Computed values

We ran r2SCAN+rVV10 on the palladium gallium fluoride PdGa2F8 [C2/m] (under an applied pressure of 4 GPa) and found that its cell parameter a is 11.03 Å, its cell length b is 5.070 Å, its c-axis lattice parameter is 4.624 Å, its density ρ is 5.557 g/cm3, its mean nearest-neighbour distance is 1.869 Å and its shortest bond length from Ga to its first coordination sphere is 1.771 Å.
We ran PBEsol on hexagonal diplutonium trioxide and found that its cell parameter a is 3.723 Å, its c-axis lattice parameter is 5.834 Å, its density ρ is 12.71 g/cm3, its mean nearest-neighbour distance is 2.318 Å and its min. internuclear distance is 2.255 Å. When Pu2O3 (P-3m1) is measured, a = 3.841, c = 5.958 Å (β, hexagonal) and the density is 11.47 g/cm³ (β, hexagonal).
When Mg_Al (site 4 of 4) in Al4Ga4AsSb7 [Cm] (1 out of 12) is calculated with r²SCAN, the cell parameter a is 14.33 Å, the cell length b is 4.311 Å, the c-axis lattice parameter is 14.97 Å, the average nearest-neighbor distance at the 4-coordinate dopant site is 2.723 Å and the ΔV/V (per-atom volumes) is 0.490 %.
When intermetallic RuRh2 [P-3m1] is calculated with r²SCAN, the cell parameter a is 2.682 Å and the c-axis lattice parameter is 6.574 Å.
When NaCrSi2O6 [C2/c] is calculated with HSE06+D3, the cell parameter a is 9.520 Å, the cell length b is 8.642 Å, the c-axis lattice parameter is 5.243 Å and the interaxial angle β is 107.62 °. When it is measured, a = 9.567, b = 8.695, c = 5.263 Å (10 K, neutron powder diffraction, on the paper's own axes).
When lanthanum lutetium oxide (LaLuO3) [P3m1] (under an applied pressure of 12 GPa) is calculated with PBEsol, the cell parameter a is 3.692 Å, the c-axis lattice parameter is 5.599 Å, the density ρ is 9.093 g/cm3, the mean nearest-neighbour distance is 2.229 Å, the shortest bond length from La to its first coordination sphere is 2.278 Å and the longest La–X distance (X = first-shell neighbor) is 2.516 Å.
When the cadmium mercury zinc telluride Cd2Hg2Zn3Te7 [R3m] is calculated with HSE06, the cell parameter a is 4.514 Å, the c-axis lattice parameter is 77.58 Å, the density ρ is 6.241 g/cm3 and the mean nearest-neighbour distance is 2.733 Å.
We ran HSEsol on GaDy4SbS9 [Aea2] and found that its cell parameter a is 13.340 Å, its cell length b is 13.644 Å and its c-axis lattice parameter is 13.919 Å. Experimentally, GaDy4SbS9 (Aea2) has a = 13.476, b = 13.81, c = 14.011 Å (293 K, diffraction, on the paper's own axes).